DFT results

Q: What does HSE06 give for Rb3Ag2SnCl9 (rubidium silver tin chloride) (P-3m1)?
A: The computed min. direct gap is 0.81 eV, the computed SOC-corrected band gap is 0.55 eV and the computed minimum vertical band gap in the presence of SOC is 0.79 eV.

Q: What does r²SCAN give for the (100) surface of FeCo3 (I4/mmm) (5.2 Å film)?
A: The computed energy band gap is 0.00 eV.

Task: estimate the r2SCAN+rVV10 result for Pm-3m ThTe(110) on Cmc21 Si2N2O(110) (remark: this method failed a lab check: work of separation).
Answer: interfacial work of separation 2.30 J/m^2

Task: estimate the HSE06+BSE result for SrCa2O3 (strontium calcium oxide) (P-3m1).
Answer: RI at 589 nm (incl. excitons) 2.027

Task: estimate the HSE06 + SOC result for electrons in BaSr3O4 (Cmmm).
Answer: absolute Seebeck coefficient S(T = 300 K) at doping level N = 1e+18 cm⁻³ -474 uV/K, absolute Seebeck coefficient S(T = 300 K) at doping level N = 1e+19 cm⁻³ -283 uV/K, absolute Seebeck coefficient S(T = 300 K) at doping level N = 1e+20 cm⁻³ -129 uV/K and absolute Seebeck coefficient S(T = 300 K) at doping level N = 1e+21 cm⁻³ -36 uV/K

Q: What does r2SCAN with HSE06 band edges give for chlorine at the oxygen position (Cl_O) in cubic hafnium vanadate (Pa-3) (site 24d at 0.06 0.7 0.41) (remark: further charges may be stable)?
A: The emission FWHM at room temperature for hole capture in charge state 0 is 0.69 eV.

Task: estimate the r2SCAN+rVV10 result for ZnTe (F-43m) (at 600 K).
Answer: cubic anharmonic force as a percentage of the harmonic force at classical thermal displacements 29, percentage contribution of four-phonon processes to the scattering of heat-carrying phonons 38 and coherences' conductivity κ_C as a percentage of total lattice thermal conductivity 2

Q: What does r2SCAN+rVV10 give for CsSr2Cl5 (cesium strontium chloride) (Immm)?
A: The per-axis rms displacement of Cs atoms from equilibrium at 0 K is 0.053 Å, the per-axis rms displacement of Sr atoms from equilibrium at 0 K is 0.046 Å and the per-axis rms displacement of Cl atoms from equilibrium at 0 K is 0.063 Å.

Task: estimate the HISS result for the (110) surface of Au5Cu (P4/mmm) (8.1 Å film) (remark: doubtful: it includes the strain energy of another functional's geometry).
Answer: surface energy per unit area 1.07 J/m^2

Q: What does r²SCAN give for Sc6InAs2Te3 (C2/m)?
A: The mean ε2 over 800–2500 nm (interband only, no Drude term) is 17.

Task: estimate the r²SCAN result for CuNbS3 (copper niobium sulfide) (Pnma).
Answer: stiffness matrix element C11 66.0 GPa, stiffness matrix element C12 31.7 GPa, stiffness matrix element C13 30.5 GPa, stiffness matrix element C22 146 GPa, stiffness matrix element C23 21.3 GPa and stiffness matrix element C33 62.0 GPa

Q: What does r2SCAN+rVV10 give for BaZnSnSb2 (barium zinc tin antimonide) (Cmc2_1)?
A: The shortest Zn–Sb distance is 2.76 Å, the shortest Sn–Sb distance is 2.97 Å and the shortest Ba–Sb distance is 3.47 Å.

Task: estimate the r²SCAN result for Y2OS (P4/nmm).
Answer: shortest Y–O distance 2.23 Å and shortest Y–S distance 2.71 Å

Q: What does r²SCAN give for LaAgSn intermetallic (P6_3/mmc)?
A: The DOS at the Fermi level is 0.17 per eV per atom.

Q: What does r²SCAN give for Nb14VW (P4/mmm)?
A: The DOS at the Fermi level is 1.14 per eV per atom.

Task: estimate the HSE06 + SOC result for electrons in Zr6O11 (Pmm2).
Answer: (PF/τ)_max (300 K) 6.6 ×10¹⁰ W/(m K² s), (PF/τ)_max (600 K) 12 ×10¹⁰ W/(m K² s) and (PF/τ)_max (900 K) 16 ×10¹⁰ W/(m K² s)

Task: estimate the the study of a defect in HSE06 (with r2SCAN's lattice and size correction) result for hydrogen in an interstitial position (H_i) in Nd2NCl2F (Ibam) (remark: 4f levels left out).
Answer: HSE06 defect acceptor level above the VBM 2.93 eV, HSE06 ionization energy of the deepest defect level, measured from the nearer band edge 0.97 eV, interstitial H donor level below the CBM (HSE06) 0.97 eV and HSE06 ΔE_form(H_i, q = +1) at the top of the valence band with the chemical potential taken from H2 gas -1.32 eV

Task: estimate the MACE-MPA-0 (machine-learned potential) result for HfNbCSi (R3m).
Answer: average volume per atom 15.0 Å^3/atom

Task: estimate the r2SCAN+rVV10 result for hafnium at the zirconium position (HfZr) (site 2 of 2) in Lu4Zr3O12 (lutetium zirconium oxide) (P-1) (1 in 6) (remark: doubtful: it includes the strain energy of another functional's geometry).
Answer: substitutional energy -0.15 eV

Q: What does r2SCAN+rVV10 give for C12H9NO3 (P-1)?
A: The DOS effective mass m_d* of the conduction band is 12 m_0, the electron effective density of states (Nc) at room temperature is 1e+21 cm⁻³, the energy difference between the first and second conduction bands is 0.11 eV, the effective mass of holes is 2.3 m_0, the hole DOS effective mass is 4.1 m_0 and the effective density of states in the valence band at room temperature is 2.1e+20 cm⁻³.

Task: estimate the PBEsol result for Zn2Sn2HgTe5 (zinc tin mercury telluride) (P1).
Answer: ρ 6.711 g/cm3, mean nearest-neighbour (NN) spacing 2.719 Å, length of lattice vector a 6.611 Å, unit-cell parameter b 7.043 Å, cell length c 7.542 Å and Zn-site bond length averaged over the 6 nearest neighbours 3.102 Å

Q: What does r2SCAN + SOC give for electrons in Ag2CdGeTe4 (I-4) (remark: The undoped crystal's own electrons and holes change the coefficient by 10 μV/K or more up to 10¹⁸ per cm³ at 600 K and up to 10¹⁹ at 900 K, and the second set's often at heavier doping and lower temperature too. Those values hang on the gap, and on giving electrons and holes the same relaxation time. r2SCAN usually makes a gap too narrow. HSE06 gives these bands a gap of 0.61 eV)?
A: The absolute Seebeck coefficient S(T = 600 K) at doping level N = 1e+18 cm⁻³ is -188 uV/K, the absolute Seebeck coefficient S(T = 600 K) at doping level N = 1e+19 cm⁻³ is -216 uV/K, the absolute Seebeck coefficient S(T = 600 K) at doping level N = 1e+20 cm⁻³ is -128 uV/K and the absolute Seebeck coefficient S(T = 600 K) at doping level N = 1e+21 cm⁻³ is -58 uV/K.

Q: What does r2SCAN+U give for Tl2NiO4 (thallium nickel oxide) (Ima2)?
A: The modulus of the Ni atomic spin moment with SO coupling is 1.70 μB.

Q: What does r²SCAN give for titanium at the scandium position (TiSc) (site 2 of 3) in Sc3In2AlN6 (scandium indium aluminum nitride) (Pmm2) (1 in 12)?
A: The length of lattice vector a is 3.152 Å, the unit-cell parameter b is 4.500 Å, the cell length c is 9.512 Å, the mean dopant-site bond length (CN = 6) is 2.155 Å and the change in average atomic volume is -0.753 %.

Q: What does LDA give for Ga6Te3SeS2 (Cm)?
A: The computed energy band gap is 0.93 eV.

Task: estimate the r²SCAN result for MgTiIrIn (F-43m).
Answer: shortest Mg–In distance 2.78 Å, shortest Mg–Ti distance 2.78 Å and shortest Ti–Ir distance 2.78 Å

Task: estimate the r2SCAN+U result for NiFeTeO6 (P4_2nm).
Answer: F_vib including zero-point energy at 50 K 71 meV per atom, F_vib including zero-point energy at 100 K 70 meV per atom, F_vib including zero-point energy at 200 K 63 meV per atom, F_vib including zero-point energy at 298 K 50 meV per atom, F_vib including zero-point energy at 600 K -28 meV per atom and F_vib including zero-point energy at 1000 K -185 meV per atom

Task: estimate the r2SCAN+rVV10 result for K2PdPtBr6 (potassium palladium platinum bromide) (Fm-3m).
Answer: DOS at the Fermi level (SOC included) 0.21 per eV per atom

Task: estimate the r²SCAN result for MnGe (P6/mmm).
Answer: magnetic moment on the manganese atom 2.43 μB
Experiment gives MnGe (B20 cubic, P213) an ordered moment of 1.83 μB (for Mn, 10 K, neutron powder diffraction).

Task: estimate the r2SCAN + SOC result for AgSn2As3 (silver tin arsenide) (Cc) (remark: The undoped crystal's own electrons and holes change the coefficient by 10 μV/K or more up to 10¹⁹ per cm³ at 300 K, up to 10²⁰ at 600 K and up to 10²⁰ at 900 K, and the second set's often at heavier doping and lower temperature too. Those values, of which some even have their sign reversed, hang on the overlap, and on giving electrons and holes the same relaxation time. r2SCAN can close a real gap. HSE06 gives these bands a gap of 0.04 eV).
Answer: Seebeck coefficient α without doping (third most conductive axis, T = 300 K) -5 uV/K, Seebeck coefficient α without doping (third most conductive axis, T = 600 K) -52 uV/K and Seebeck coefficient α without doping (third most conductive axis, T = 900 K) -84 uV/K

Task: estimate the r²SCAN result for the (11-22) face of ZrRhSn intermetallic (P-62c) (terminated by a half-occupied layer of Rh, with Rh and Sn beneath and, on the other side, terminated by a half-occupied layer of Rh, with ZrRh beneath).
Answer: mean specific surface energy 1.49 J/m^2 and average of the principal surface stresses (mean of both faces, tension positive) 2.0 N/m

Task: estimate the r²SCAN result for W2Rh9Ga intermetallic (P4/mmm) (remark: metallic, and in good metals electrons carry most of the heat).
Answer: Pugh ratio (K/G) 1.86, longitudinal acoustic velocity 5.94 km s⁻¹, S-wave velocity V_S 3.32 km s⁻¹, v_m 3.70 km s⁻¹, characteristic Debye temperature Θ 457 K and glass limit of κ_lat 1.2 W/(m K)